Calculated properties

According to r2SCAN+rVV10 with HSE06 band edges, a cubic NaF(100)/cubic Li2O(111) heterostructure has a valence offset (film less substrate) of -3.81 eV and a conduction offset (film less substrate) of -1.64 eV.

At the r2SCAN meta-GGA level, substitutional Ag on the Cu site (Ag(Cu)) in RuNi2Cu (Cm) (1 in every 9 substituted) shows a density of states within about 0.4 eV of the Fermi level of 1.107 states/eV per atom, a spin polarisation near the Fermi level of -29.77 % and a largest spin moment on one atom of 0.798 μB.

At the DFT (PBEsol) level, AgHg2AlO4 (P2/c) shows a volume of 15.5 Å³ per atom.

According to r2SCAN meta-GGA, Pd3AuSb6Te2 (R-3) has a mean Bader basin volume (Pd) of 19.5 Å³, a mean Bader basin volume (Au) of 23.6 Å³, a mean Bader basin volume (Sb) of 25.4 Å³ and a mean Bader basin volume (Te) of 27.0 Å³.

At the r2SCAN meta-GGA level, YAgTe2 (P-3m1) shows a formation energy of -1.09 eV per atom.

According to DFT (PBEsol), WRh4Al3 (P4/mmm) has a density of states within about 0.2 eV of the Fermi level of 0.335 states/eV per atom, a shear modulus (Hill average) of 129.5 GPa, a Young's modulus (Hill average) of 328.9 GPa, an elastic constant C11 of 422.8 GPa, an elastic constant C12 of 128.9 GPa and an elastic constant C13 of 174.4 GPa.

According to r2SCAN meta-GGA, ZnAl2O4 spinel has a specific heat at 300 K of 0.651 J/(g K).

At the r2SCAN+rVV10 shifted to the HSE06 gap level, K2Ho2US6 (C2/m) shows a refractive index at long wavelengths of 2.06, an electronic permittivity of 4.25, a refractive index at 589 nm of 2.13, a birefringence at long wavelengths of 0.155, a birefringence at 589 nm of 0.186 and a Abbe number of 19.

According to r2SCAN meta-GGA, Na3Li2TcO6 (C2/m) has a mean Bader basin volume (Na) of 7.5 Å³, a mean Bader basin volume (Li) of 3.0 Å³, a mean Bader basin volume (Tc) of 8.3 Å³ and a mean Bader basin volume (O) of 14.4 Å³.

At the r2SCAN meta-GGA level, Ti2CuAl2 (I4mm) shows a volume of 15.0 Å³ per atom.

According to r2SCAN meta-GGA, CuRh2Te4 (Fd-3m) has a volume of 23.9 Å³ per atom.

According to r2SCAN shifted to the HSE06 gap, PrY3S6 (P21/m) (remark: 4f levels left out) has a calculated onset above band gap of 0.67 eV, an onset of direct absorption at 10 per μm of 3.79 eV, a direct absorption at 589 nm of 0.033 per μm and an efficiency of an ideal solar cell 0.5 μm thick by direct absorption of 9.5 %.

At the r2SCAN+rVV10 shifted to the HSE06 gap level, TlSrNbS4 (P21/m) shows a refractive index at long wavelengths of 2.41, an electronic permittivity of 5.82, a refractive index at 589 nm of 2.59, a birefringence at long wavelengths of 0.033, a birefringence at 589 nm of 0.023 and a Abbe number of 10.

According to DD-r2SCANH, Ga3AlP3Sb (Cm) has a calculated band gap of 1.45 eV.

At the PET-OMat-S (machine-learned potential) level, V3Si5Ge (C2) shows a volume of 13.1 Å³ per atom.

At the r2SCAN meta-GGA level, InAlO3 (Pnma) shows a strongest infrared line of 487 cm-1, a strongest infrared line's intensity of 539 km/mol, a total infrared intensity of 3950 km/mol and a highest polar longitudinal frequency of 759 cm-1.

At the r2SCAN meta-GGA level, the (11-23) surface of Hf2IrPdSnAs (R3m) (remark: may be polar) shows a surface energy of 1.89 J/m².

According to WC, TiTaNi2Al2Si2 (Pmm2) has a density of states within about 0.4 eV of the Fermi level of 0.699 states/eV per atom.

According to r2SCAN meta-GGA, MnAuSn (F-43m) has a wavelength (dip in reflectance) of 680 nm and a reflectance (dip in reflectance) of 34 %.

At the r2SCAN+rVV10 level, CoTh4Se2S (P2/m) shows a states at Fermi level with spin-orbit coupling of 0.61 per eV per atom.

At the DFT (PBEsol) level, Pb3CGe2 (I-4m2) shows an elastic constant C33 of 66.60 GPa, an elastic constant C44 of 24.99 GPa, a Poisson's ratio (Hill average) of 0.361, a longitudinal speed of sound in a polycrystal of 3.013 km/s, a transverse speed of sound in a polycrystal of 1.405 km/s and an elastic Debye temperature of 157.3 K.

At the r2SCAN meta-GGA level, Mg2Au2Al3 (C2/m) shows a resistivity times mean free path along worst axis of 18.2 ×10⁻¹⁶ Ω m².

According to r2SCAN meta-GGA, PrP5 (P21/m) (for T = 300 K) has a median free path (heat carriers) of 57 nm, a median speed (heat carriers) of 2.8 km/s and a median lifetime (heat carriers) of 18 ps.

According to MACE-MPA-0 (machine-learned potential), orthorhombic BaSi2 (+1.6% biaxial strain parallel to (010)) has a volume of 29.7 Å³ per atom. When unstrained BaSi2 (Pnma) is measured, the volume is 29.03 Å³/atom (diffraction).

At the r2SCAN meta-GGA level, SmMo6S8 (R-3) shows a bulk modulus of 94 GPa.

At the HSE06 hybrid DFT level, 6H-ZnSe (P63mc) shows an electronic permittivity of 6.01, a refractive index of 2.45, a birefringence of 0.008, a reflectance below the gap of 0.177 and an electronic polarisability of 6.79 Å³ per formula unit. Experimentally, ZnSe (F-43m) has an electronic permittivity of 5.7 and a refractive index of 2.4 (mean value).

At the r2SCAN+rVV10 level, P21 HfZrO4(001) on Im-3m Nb(100) (remark: this method missed its lab check) shows a static permittivity of the film along the normal of 19.9.

At the DFT (PBEsol) level, the (100) surface of BaSr3Pd (I4mm) (slab thickness = 9.1 Å) shows a density of states within about 0.2 eV of the Fermi level of 0.693 states/eV per atom.

At the HSE06 hybrid DFT level, substitutional Al on the Ta site (Al(Ta)) in amorphous Ta–O (28.6 at.% Ta and 71.4 at.% O) (remark: this method missed its lab check; a learned potential made the glass) shows a standard deviation over sites of the vertical level above valence band (charge -1 to -2) of 0.32 eV.

According to the bands' velocities (r2SCAN, with PBEsol's spin-orbit correction), Ca2YAu3 (Cmcm) (spin-orbit: if heavy) has a plasma energy in r2SCAN, with any correction for spin-orbit coupling of 3.40 eV.

At the HSE06 hybrid DFT level, a P vacancy (V(P)) in Mg2Sn2As3P (C2) shows a transition level above valence band (+1/0) of 0.70 eV, a transition level below conduction band (+1/0) of 0.79 eV, a transition level above valence band (0/-1) of 0.88 eV and a transition level below conduction band (0/-1) of 0.61 eV.

According to r2SCAN meta-GGA, ScPt3Ga3 (R-3) has a volume of 16.6 Å³ per atom.